{"formula": "Ti2Ag", "sg": "I4/mmm", "xc": "PBEsol", "lowest optical phonon at the zone centre (negative if imaginary) [cm⁻¹]": 131.4, "mean linear thermal expansion coefficient at 300 K [10⁻⁶/K]": 9.822, "mean Grüneisen parameter at 300 K": 1.534, "heat capacity at constant pressure at 300 K [J/(mol K)]": 72.39, "entropy at 298.15 K [J/(mol K)]": 97.86}
{"formula": "NaH", "sg": "Fm-3m", "xc": "PBEsol", "remark": "doubtful", "mean linear thermal expansion coefficient at 300 K [10⁻⁶/K]": 34.47, "mean Grüneisen parameter at 300 K": 1.213, "heat capacity at constant pressure at 300 K [J/(mol K)]": 35.58, "entropy at 298.15 K [J/(mol K)]": 38.12, "lab value": "linear thermal expansion coefficient 64 10⁻⁶/K (295 K, quoted from Handbook of Physical Quantities), heat capacity 36.39 J/(mol K) (298 K), standard entropy 40 J/(mol K) (cubic, 298 K)"}
{"formula": "rosiaite-type SrSb2O6", "xc": "PET-OMAD-S (machine-learned potential)", "lowest optical phonon at the zone centre (negative if imaginary) [cm⁻¹]": 119.2, "mean linear thermal expansion coefficient at 300 K [10⁻⁶/K]": 5.463, "mean Grüneisen parameter at 300 K": 0.615, "heat capacity at constant pressure at 300 K [J/(mol K)]": 171.63, "entropy at 298.15 K [J/(mol K)]": 183.96}
{"formula": "PdKRbP2", "sg": "Cmcm", "case": "element: Rb", "xc": "r2SCAN, harmonic", "ratio of the lowest phonon gap's upper edge to its lower (1 if there is no gap) by r2SCAN": 1.22, "zero-point energy by r2SCAN [meV per atom]": 29.1, "vibrational entropy at 298 K by r2SCAN [J/(mol K)]": 195.5, "mean frequency of Rb's vibrations by r2SCAN [cm⁻¹]": 62, "mean force constant of Rb by r2SCAN [N/m]": 21, "root-mean-square displacement of Rb along one axis at 0 K by r2SCAN [Å]": 0.0597}
{"formula": "ZrTaC2", "sg": "P4/mmm", "xc": "PBEsol", "mean linear thermal expansion coefficient at 300 K [10⁻⁶/K]": 5.612, "mean Grüneisen parameter at 300 K": 1.840, "heat capacity at constant pressure at 300 K [J/(mol K)]": 75.40, "entropy at 298.15 K [J/(mol K)]": 73.64}
{"formula": "ZnMg3S4", "sg": "Pmn21", "xc": "a learned potential, harmonic, on a structure that the potential relaxed and DFT didn't", "ratio of the lowest phonon gap's upper edge to its lower (1 if there is no gap) by a learned potential": 1.04, "zero-point energy by a learned potential [meV per atom]": 45.2, "vibrational entropy at 298 K by a learned potential [J/(mol K)]": 208.0}
{"formula": "Hg2La", "sg": "P6/mmm", "xc": "PBEsol", "lowest optical phonon at the zone centre (negative if imaginary) [cm⁻¹]": 47.33, "mean linear thermal expansion coefficient at 300 K [10⁻⁶/K]": 21.62, "thermal expansion coefficient across the c axis at 300 K [10⁻⁶/K]": 8.932, "thermal expansion coefficient along the c axis at 300 K [10⁻⁶/K]": 47.00, "mean Grüneisen parameter at 300 K": 2.217, "heat capacity at constant pressure at 300 K [J/(mol K)]": 78.60}
{"formula": "AlAu2Ti", "sg": "Fm-3m", "xc": "PET-OMAD-S (machine-learned potential)", "lowest optical phonon at the zone centre (negative if imaginary) [cm⁻¹]": 78.53, "mean linear thermal expansion coefficient at 300 K [10⁻⁶/K]": 14.70, "mean Grüneisen parameter at 300 K": 2.582, "heat capacity at constant pressure at 300 K [J/(mol K)]": 98.40, "entropy at 298.15 K [J/(mol K)]": 171.48}